{"formula": "Bi2Te3-type In2Te3", "sg": "R-3m", "xc": "HSE06", "computed energy gap [eV]": 0.0, "lab value": "In2Te3 (sphalerite, high-temperature, F-43m): band gap 1.0 eV (298 K, approximate)"}
{"formula": "Li2RhGa", "sg": "F-43m", "xc": "GW (G₀W₀@PBEsol)", "computed energy gap [eV]": 0.0}
{"formula": "Ga3AlN2P2", "sg": "Cmm2", "xc": "PBEsol", "computed energy gap [eV]": 0.0}
{"formula": "thallium actinium titanium sulfide TlAcTiS4", "sg": "P2_1/m", "xc": "r2SCAN+rVV10", "computed energy gap [eV]": 2.5}
{"formula": "bismuth aluminum oxide Bi5Al2O12", "sg": "C2/m", "xc": "r2SCAN", "computed energy gap [eV]": 0.0}
{"formula": "Au9Li2Cu intermetallic", "sg": "Cmmm", "xc": "PBEsol", "computed energy gap [eV]": 0.0}
{"formula": "copper aluminum sulfide CuAlS2", "sg": "P6_3/mmc", "case": "-1.2% uniaxial strain along [11-20]", "xc": "r2SCANh", "computed energy gap [eV]": 2.3, "lab value": "unstrained CuAlS2 (I-42d): band gap 3.49 eV (300 K, optical)"}
{"formula": "Ag2ZnSiO4", "sg": "I-4", "xc": "HSE06", "computed energy gap [eV]": 2.1}